First-principles data

- Sc2YCaSe4 [P2/m]: DFT-r2SCAN electric field gradient Vzz at Ca -0.15 ×10²¹ V/m², Ca-site field-gradient asymmetry parameter 0.32, magnitude of CQ(Ca) 0.152 MHz, highest-frequency Ca NQR line 0.032 MHz, electric field gradient Vzz at Y -0.13 ×10²¹ V/m², Y-site field-gradient asymmetry parameter 0.43
- Al9Rh2Y3 [Immm]: DFT-r2SCAN electric field gradient Vzz at Rh -4.55 ×10²¹ V/m², Rh-site field-gradient asymmetry parameter 0.67
- zircon-type VBiO4: DFT-r2SCAN electric field gradient Vzz at Bi 9.11 ×10²¹ V/m², Bi-site field-gradient asymmetry parameter 0.00, magnitude of CQ(Bi) 93.0 MHz, highest-frequency Bi NQR line 15.5 MHz, electric field gradient Vzz at V -3.15 ×10²¹ V/m², V-site field-gradient asymmetry parameter 0.00 [experiment: VBiO4 (C2/c): field gradient asymmetry 0.38 (for V, by solid-state ⁵¹V NMR, on a polycrystal)]
- ZnCo2YGe2 [P-3m1]: DFT-r2SCAN electric field gradient Vzz at Zn 5.57 ×10²¹ V/m², Zn-site field-gradient asymmetry parameter 0.02, magnitude of CQ(Zn) 16.4 MHz, highest-frequency Zn NQR line 4.93 MHz, electric field gradient Vzz at Ge -1.16 ×10²¹ V/m², Ge-site field-gradient asymmetry parameter 0.25
- KEu(CO3)2 [C2/c]: DFT-r2SCAN electric field gradient Vzz at K -0.71 ×10²¹ V/m², K-site field-gradient asymmetry parameter 0.58, magnitude of CQ(K) 1.04 MHz, highest-frequency K NQR line 0.549 MHz, electric field gradient Vzz at C 2.91 ×10²¹ V/m², C-site field-gradient asymmetry parameter 0.28
- GaAg2KF6 [P21/c]: DFT-r2SCAN electric field gradient Vzz at K -2.56 ×10²¹ V/m², K-site field-gradient asymmetry parameter 0.48, magnitude of CQ(K) 3.73 MHz, highest-frequency K NQR line 1.94 MHz, electric field gradient Vzz at Ag -4.64 ×10²¹ V/m², Ag-site field-gradient asymmetry parameter 0.79
- TiCo3Ga2 [P4/mmm]: DFT-r2SCAN electric field gradient Vzz at Ti 2.53 ×10²¹ V/m², Ti-site field-gradient asymmetry parameter 0.00, magnitude of CQ(Ti) 15.1 MHz, highest-frequency Ti NQR line 3.23 MHz, electric field gradient Vzz at Ga -2.20 ×10²¹ V/m², Ga-site field-gradient asymmetry parameter 0.00
- SiTe2 [P21/c]: r²SCAN+rVV10 electric field gradient Vzz at Si 0.62 ×10²¹ V/m², Si-site field-gradient asymmetry parameter 0.18
- Al5ZnLa6 [Cmmm]: DFT-r2SCAN electric field gradient Vzz at Zn 0.57 ×10²¹ V/m², Zn-site field-gradient asymmetry parameter 0.38, magnitude of CQ(Zn) 1.67 MHz, highest-frequency Zn NQR line 0.489 MHz
- In2Cu2Mg [Pmmn]: DFT-r2SCAN electric field gradient Vzz at Mg -1.01 ×10²¹ V/m², Mg-site field-gradient asymmetry parameter 0.76, magnitude of CQ(Mg) 4.85 MHz, highest-frequency Mg NQR line 1.34 MHz
- Ba2GeP2 [P21/c]: r²SCAN+rVV10 electric field gradient Vzz at Ge 10.2 ×10²¹ V/m², Ge-site field-gradient asymmetry parameter 0.36, magnitude of CQ(Ge) 48.5 MHz, highest-frequency Ge NQR line 7.99 MHz
- La2Pt4GaP3 [P-4m2]: DFT-r2SCAN electric field gradient Vzz at La -4.21 ×10²¹ V/m², La-site field-gradient asymmetry parameter 0.02, magnitude of CQ(La) 21.0 MHz, highest-frequency La NQR line 4.49 MHz, electric field gradient Vzz at Ga -6.92 ×10²¹ V/m², Ga-site field-gradient asymmetry parameter 0.00
- Y2DyK3O6 [C2/m]: DFT-r2SCAN electric field gradient Vzz at Y 8.35 ×10²¹ V/m², Y-site field-gradient asymmetry parameter 0.00
- SnZnAsP [R3m]: DFT-r2SCAN electric field gradient Vzz at As -7.67 ×10²¹ V/m², As-site field-gradient asymmetry parameter 0.00, magnitude of CQ(As) 57.7 MHz, highest-frequency As NQR line 28.9 MHz, electric field gradient Vzz at P 8.30 ×10²¹ V/m², P-site field-gradient asymmetry parameter 0.00
- BaCuSF [P4/nmm]: DFT-r2SCAN electric field gradient Vzz at Ba -3.49 ×10²¹ V/m², Ba-site field-gradient asymmetry parameter 0.00, magnitude of CQ(Ba) 19.9 MHz, highest-frequency Ba NQR line 9.94 MHz, electric field gradient Vzz at Cu 1.57 ×10²¹ V/m², Cu-site field-gradient asymmetry parameter 0.00
- Bi4In2CaBa2 [C2/m]: r²SCAN+rVV10 electric field gradient Vzz at Ba 1.31 ×10²¹ V/m², Ba-site field-gradient asymmetry parameter 0.74, magnitude of CQ(Ba) 7.45 MHz, highest-frequency Ba NQR line 4.05 MHz, electric field gradient Vzz at Ca 1.09 ×10²¹ V/m², Ca-site field-gradient asymmetry parameter 0.83